Calculated properties

TiSb(PO4)3 (R3c) by r2SCAN → energy above the hull (EAH) 0.0 meV per atom, energy of cohesion 5.41 eV atom⁻¹, calculated density 3.27 g cm⁻³, formation energy with SOC -2.381 eV atom⁻¹
Hf4NH5 (No. 160) by r2SCAN → bulk modulus 175 GPa
Ti2MnFe (P4/mmm) by r2SCAN → reflectance at a wavelength of 450 nm 54 %, reflectance at a wavelength of 550 nm 53 %, reflectance at a wavelength of 633 nm 51 %, reflectance at a wavelength of 650 nm 51 %
Y-Mg-Ir-Ga compound Y2MgIr3Ga4 (No. 115) by r2SCAN → yttrium 4d occupation number per atom 1.9, occupied Y 4d band center relative to the Fermi level -2.78 eV, iridium 5d occupation number per atom 8.2, occupied Ir 5d band center relative to the Fermi level -2.71 eV, gallium 4s occupation number per atom 1.2, occupied Ga 4s band center relative to the Fermi level -7.16 eV
LiO2Cl (Cmcm), at 3 GPa by HSE06+D3 → average volume per atom 12 Å^3/atom [lab value: LiO2Cl (P42/ncm) at ambient pressure: volume 14.35 Å³/atom (293 K, diffraction)]
PtGeO4 (No. 12), T = 300 K by r2SCAN+rVV10 → median heat-carrier speed in the most thermally conductive direction 3.4 km s⁻¹, median lifetime of phonons carrying heat along the best-conducting direction 27 ps
Rb2SiBr6 (Fm-3m) by r2SCAN+rVV10 → computed minimum direct energy gap 1.81 eV
VPt3Se6Te2 (No. 164) by r2SCAN+rVV10 → cell length a 3.785 Å, cell parameter along the c axis 21.21 Å
ZnSc2S4 (zinc scandium sulfide) (No. 227), Zn vacancy (V_{Zn}), growth conditions most conducive to defect formation by r2SCAN with HSE06 band edges → charge-state +4 formation energy (E_F at the VB maximum) 1.70 eV, charge-state +3 formation energy (E_F at the VB maximum) 1.61 eV, charge-state +2 formation energy (E_F at the VB maximum) 1.46 eV, charge-state +1 formation energy (E_F at the VB maximum) 2.55 eV, charge-state -2 formation energy (E_F at the VB maximum) 3.06 eV
CaIrSn2 (Cmcm), (001) surface, ending in Sn over CaIr by r2SCAN → Δz of surface Sn (positive away from the slab center) -0.11 Å
AgCuAl2S4 (I-42m), Sr on Ag's site by r2SCAN with HSE06 band edges → ε(+1/0) − E_v 2.52 eV, E_c − ε(+1/0) 0.06 eV
CaSeO3 (No. 14) by r2SCAN+rVV10 → ⟨q_Bader⟩(Ca) 1.64 e, ⟨q_Bader⟩(Se) 2.06 e, ⟨q_Bader⟩(O) -1.23 e
Cs2CuPdCl6 (I4/mmm) by r2SCAN+U+rVV10 → maximum integrated spin magnetization within an atomic sphere 0.36 Bohr magnetons
Sm-Mg-Al compound SmMgAl4 (No. 216) by the free ion's multiplets → effective magnetic moment of the free f ion at room temperature 1.6 Bohr magnetons
W-Pt compound WPt3 (No. 59), (100) surface plane, t_film = 4.5 Å by r2SCAN+SOC → work function Φ 5.4 eV
Rb3K3HgBr8 (rubidium potassium mercury bromide) (No. 166) by r2SCAN+rVV10 → principal component of the electric field gradient at the rubidium site -2.66 ×10²¹ V/m², asymmetry parameter of the electric field gradient at Rb 0.91, abs(C_Q) for Rb 8.60 MHz, highest NQR transition frequency for Rb 4.86 MHz, principal component of the electric field gradient at the potassium site 0.99 ×10²¹ V/m², asymmetry parameter of the electric field gradient at K 0.56